Computed values

| Crystal | Symmetry | System | Theory | Remark | Result | experiment |
|---|---|---|---|---|---|---|
| Ba2MgIrO6 | Fm-3m | at 5 GPa | DFT-PBE | not the ground state | lattice constant a 8.072 angstrom; crystallographic density Dx 7.415 g/cm³; mean nearest-neighbour distance 2.147 angstrom; shortest O–X distance (X in the first shell) 1.955 angstrom; maximum first-shell O–neighbour separation r_max 2.081 angstrom; volume change -3.770 % | - |
| wurtzite BN | - | - | DFT-PBEsol | - | lattice constant a 2.542 angstrom; lattice constant c 4.205 angstrom; crystallographic density Dx 3.502 g/cm³; mean nearest-neighbour distance 1.560 angstrom | a = 2.55, c = 4.215 Å (wurtzite (B4), X-ray powder diffraction), density = 3.49 g/cm³ (wurtzite, calculated from X-ray data) |
| CaCN2 | R-3m | - | DFT-r2SCAN | - | lattice constant a 3.689 angstrom; lattice constant c 14.83 angstrom; crystallographic density Dx 2.283 g/cm³; mean nearest-neighbour distance 1.539 angstrom; shortest N–X distance (X in the first shell) 1.230 angstrom; maximum first-shell N–neighbour separation r_max 1.230 angstrom | a = 3.701, c = 14.714 Å (diffraction), density = 2.29 g/cm³ (hexagonal, 298 K) |
| alpha-Sn | - | at p = 4 GPa | DFT-PBEsol | - | lattice constant a 6.371 angstrom; crystallographic density Dx 6.097 g/cm³; mean nearest-neighbour distance 2.759 angstrom; shortest Sn–X distance (X in the first shell) 2.759 angstrom; maximum first-shell Sn–neighbour separation r_max 2.759 angstrom; volume change -7.602 % | Sn (alpha, Fd-3m) at ambient pressure: a = 6.47 Å (286 K); Sn (gray tin, Fd-3m) at ambient pressure: density = 5.75 g/cm³ |
| B1 VC | - | - | DFT-PBEsol | - | lattice constant a 4.119 angstrom; crystallographic density Dx 5.982 g/cm³; mean nearest-neighbour distance 2.060 angstrom | a = 4.166 Å (B1 (NaCl)), density = 5.8 g/cm³ (NaCl type, X-ray density) |
| ordered Si0.5Sn0.5 | P3m1 | As-for-Sn substitution (next to 3 Si and 1 Sn), substituted fraction x = 1/12 | DFT (LDA) | - | lattice constant a 4.155 angstrom; lattice constant c 10.37 angstrom; average distance from the dopant site to its 4 nearest neighbors 2.530 angstrom; ΔV_atom/V_atom -1.518 % | - |
| cristobalite-type BPO4 | - | - | DFT-PBEsol | - | lattice constant a 4.377 angstrom; lattice constant c 6.674 angstrom; crystallographic density Dx 2.748 g/cm³; mean nearest-neighbour distance 1.479 angstrom | a = 4.34, c = 6.65 Å (tetragonal, grown by chemical transport), density = 2.804 g/cm³ (tetragonal, X-ray density, grown by chemical transport) |